Simulation summary

ScTcB4 (Cmmm) by r²SCAN → ω_max(Γ) without LO-TO splitting 984 cm⁻¹, frequency of the lowest-lying optical mode 194 cm⁻¹, rms vibrational wavenumber 549 cm⁻¹
Y3Pd20Si6 (Fm-3m) by r²SCAN → ω_max(Γ) without LO-TO splitting 373 cm⁻¹, frequency of the lowest-lying optical mode 51 cm⁻¹, frequency of Y vibrating in phase with its periodic images 133 cm⁻¹
CsZn4GeAs2 (P4/mmm) by r²SCAN → ω_max(Γ) without LO-TO splitting 221 cm⁻¹, frequency of the lowest-lying optical mode 50 cm⁻¹, frequency of Cs vibrating in phase with its periodic images 52 cm⁻¹
AlOCl (Pca2_1) by r2SCAN+rVV10 → ω_max(Γ) without LO-TO splitting 780 cm⁻¹, position of the strongest Raman peak between 120 and 400 cm⁻¹ 227 cm⁻¹, scattering efficiency S of the strongest band at Raman shifts from 120 to 400 cm⁻¹ 46.2 10⁻⁹ per cm and steradian, differential Raman cross-section per unit volume summed over all non-LO lines between 120 and 400 cm⁻¹ 92.8 10⁻⁹ per cm and steradian, peak area of the strongest Raman mode in the 120–400 cm⁻¹ region normalized to the area of the entire spectrum 23 %
orthorhombic SiS2 by r2SCAN+rVV10 → ω_max(Γ) without LO-TO splitting 623 cm⁻¹, position of the strongest Raman peak between 120 and 400 cm⁻¹ 144 cm⁻¹, scattering efficiency S of the strongest band at Raman shifts from 120 to 400 cm⁻¹ 283.1 10⁻⁹ per cm and steradian, differential Raman cross-section per unit volume summed over all non-LO lines between 120 and 400 cm⁻¹ 524.3 10⁻⁹ per cm and steradian, peak area of the strongest Raman mode in the 120–400 cm⁻¹ region normalized to the area of the entire spectrum 22 % [lab value: highest zone-centre phonon 630 cm⁻¹ (bulk chain structure of edge-sharing tetrahedra, Raman)]
CaAl2S4 (I-4) by r2SCAN+rVV10 → ω_max(Γ) without LO-TO splitting 472 cm⁻¹, position of the strongest Raman peak between 120 and 400 cm⁻¹ 280 cm⁻¹, scattering efficiency S of the strongest band at Raman shifts from 120 to 400 cm⁻¹ 332.8 10⁻⁹ per cm and steradian, differential Raman cross-section per unit volume summed over all non-LO lines between 120 and 400 cm⁻¹ 624.9 10⁻⁹ per cm and steradian, peak area of the strongest Raman mode in the 120–400 cm⁻¹ region normalized to the area of the entire spectrum 48 %
Rb2Sr(TeO3)2 (R-3m) by r²SCAN → ω_max(Γ) without LO-TO splitting 768 cm⁻¹
Sr2Be5P7 (P-4m2) by r²SCAN → ω_max(Γ) without LO-TO splitting 580 cm⁻¹, frequency of the lowest-lying optical mode 41 cm⁻¹, frequency of Sr vibrating in phase with its periodic images 55 cm⁻¹
ReSi7 (P-43m) by r²SCAN → ω_max(Γ) without LO-TO splitting 467 cm⁻¹, frequency of the lowest-lying optical mode 97 cm⁻¹, rms vibrational wavenumber 327 cm⁻¹
orthorhombic La(CO3)(OH) (P2_12_12_1) by r2SCAN+rVV10 → ω_max(Γ) without LO-TO splitting 3586 cm⁻¹, position of the strongest Raman peak between 700 and 1400 cm⁻¹ 1091 cm⁻¹, scattering efficiency S of the strongest band at Raman shifts from 700 to 1400 cm⁻¹ 31.6 10⁻⁹ per cm and steradian, differential Raman cross-section per unit volume summed over all non-LO lines between 700 and 1400 cm⁻¹ 46.7 10⁻⁹ per cm and steradian, peak area of the strongest Raman mode in the 700–1400 cm⁻¹ region normalized to the area of the entire spectrum 8 %
ZrRe2H4 (I41/a) by r²SCAN → ω_max(Γ) without LO-TO splitting 1528 cm⁻¹, frequency of the lowest-lying optical mode -46 cm⁻¹
Tc2RuP4 (C2/m) by r²SCAN → ω_max(Γ) without LO-TO splitting 456 cm⁻¹, frequency of the lowest-lying optical mode 171 cm⁻¹, rms vibrational wavenumber 287 cm⁻¹
Cs4(N3)3Br (P4/mbm) by r²SCAN → ω_max(Γ) without LO-TO splitting 2096 cm⁻¹, scattering efficiency S of the strongest band at Raman shifts from 120 to 400 cm⁻¹ 387.7 10⁻⁹ per cm and steradian, differential Raman cross-section per unit volume summed over all non-LO lines between 120 and 400 cm⁻¹ 808.5 10⁻⁹ per cm and steradian, peak area of the strongest Raman mode in the 120–400 cm⁻¹ region normalized to the area of the entire spectrum 39 %
InPS4 (I-4) by r2SCAN+rVV10 → ω_max(Γ) without LO-TO splitting 550 cm⁻¹, position of the strongest Raman peak between 120 and 400 cm⁻¹ 273 cm⁻¹, scattering efficiency S of the strongest band at Raman shifts from 120 to 400 cm⁻¹ 2215.2 10⁻⁹ per cm and steradian, differential Raman cross-section per unit volume summed over all non-LO lines between 120 and 400 cm⁻¹ 3592.8 10⁻⁹ per cm and steradian, peak area of the strongest Raman mode in the 120–400 cm⁻¹ region normalized to the area of the entire spectrum 47 %
Ti2O3(SO4) (F222) by r2SCAN+rVV10 → ω_max(Γ) without LO-TO splitting 1120 cm⁻¹, position of the strongest Raman peak between 120 and 400 cm⁻¹ 191 cm⁻¹, scattering efficiency S of the strongest band at Raman shifts from 120 to 400 cm⁻¹ 156.0 10⁻⁹ per cm and steradian, differential Raman cross-section per unit volume summed over all non-LO lines between 120 and 400 cm⁻¹ 319.8 10⁻⁹ per cm and steradian, peak area of the strongest Raman mode in the 120–400 cm⁻¹ region normalized to the area of the entire spectrum 2 %
BiSbF6 (R3) by r2SCAN+rVV10 → ω_max(Γ) without LO-TO splitting 564 cm⁻¹, position of the strongest Raman peak between 120 and 400 cm⁻¹ 133 cm⁻¹, scattering efficiency S of the strongest band at Raman shifts from 120 to 400 cm⁻¹ 95.0 10⁻⁹ per cm and steradian, differential Raman cross-section per unit volume summed over all non-LO lines between 120 and 400 cm⁻¹ 185.9 10⁻⁹ per cm and steradian, peak area of the strongest Raman mode in the 120–400 cm⁻¹ region normalized to the area of the entire spectrum 24 %
BaCu5ZnP2 (P4/mmm) by r²SCAN → ω_max(Γ) without LO-TO splitting 325 cm⁻¹, frequency of the lowest-lying optical mode 60 cm⁻¹, frequency of Ba vibrating in phase with its periodic images 77 cm⁻¹
cubic perovskite LiSrH3 by r2SCAN+rVV10 → ω_max(Γ) without LO-TO splitting 1108 cm⁻¹, position of the strongest IR band 638 cm⁻¹, strength of the most intense infrared absorption line normalised to the summed strength of all lines 85 %, IIR of the most intense line 8086 km/mol per formula unit, summed intensity of all IR-active modes per unit volume 176.33 km/mol per Å³
CsPCl6 (C2/c) by r2SCAN+rVV10 → ω_max(Γ) without LO-TO splitting 466 cm⁻¹, position of the strongest Raman peak between 120 and 400 cm⁻¹ 343 cm⁻¹, scattering efficiency S of the strongest band at Raman shifts from 120 to 400 cm⁻¹ 678.1 10⁻⁹ per cm and steradian, differential Raman cross-section per unit volume summed over all non-LO lines between 120 and 400 cm⁻¹ 990.6 10⁻⁹ per cm and steradian, peak area of the strongest Raman mode in the 120–400 cm⁻¹ region normalized to the area of the entire spectrum 64 %
K2Mg(SeO3)2 (R-3m) by r²SCAN → ω_max(Γ) without LO-TO splitting 825 cm⁻¹, position of the strongest Raman peak between 700 and 1400 cm⁻¹ 825 cm⁻¹, scattering efficiency S of the strongest band at Raman shifts from 700 to 1400 cm⁻¹ 214.1 10⁻⁹ per cm and steradian, differential Raman cross-section per unit volume summed over all non-LO lines between 700 and 1400 cm⁻¹ 276.1 10⁻⁹ per cm and steradian, peak area of the strongest Raman mode in the 700–1400 cm⁻¹ region normalized to the area of the entire spectrum 59 %
NaSn2As2 (R-3m) by r²SCAN → ω_max(Γ) without LO-TO splitting 211 cm⁻¹, frequency of the lowest-lying optical mode 26 cm⁻¹, frequency of Na vibrating in phase with its periodic images 121 cm⁻¹ [lab value: highest zone-centre phonon 228 cm⁻¹ (rhombohedral layered Zintl phase, polarized Raman)]
Ti4NiH5 (P-4m2) by r²SCAN → ω_max(Γ) without LO-TO splitting 1392 cm⁻¹, frequency of the lowest-lying optical mode 49 cm⁻¹, frequency of H vibrating in phase with its periodic images 1275 cm⁻¹
TiTaH4 (Pmmn) by r²SCAN → ω_max(Γ) without LO-TO splitting 1434 cm⁻¹, frequency of the lowest-lying optical mode 94 cm⁻¹, frequency of H vibrating in phase with its periodic images 1266 cm⁻¹
LiV2Os (F-43m) by r²SCAN → ω_max(Γ) without LO-TO splitting 508 cm⁻¹, frequency of the lowest-lying optical mode 154 cm⁻¹, rms vibrational wavenumber 292 cm⁻¹